Computed values

| formula | space group | case | functional | remark | result | expt. |
|---|---|---|---|---|---|---|
| hexagonal CrPt<sub>3</sub> | P6<sub>3</sub>/mmc | spins 90° spiral | AM05 | - | largest on-site spin moment 2.411 μB | CrPt3 (Pm-3m): ordered moment = 2.88 μB (for Cr, polarized neutron diffraction) |
| InSb3 | Amm2 | - | r2SCAN+rVV10 | - | V/N 29.5 Å3/atom | - |
| Bi2IrSc5 | Pnma | - | r2SCAN | - | net magnetization 0.056 T; degree of spin polarisation at the Fermi energy 22 % | - |
| calcium ferrite-type SrSc<sub>2</sub>O<sub>4</sub> | - | dysprosium substitutional on strontium | r2SCAN with HSE06 band edges | further charges may be stable | unpaired electron count excluding 4f shells at charge +1 0.00; unpaired electron count excluding 4f shells at charge 0 1 | - |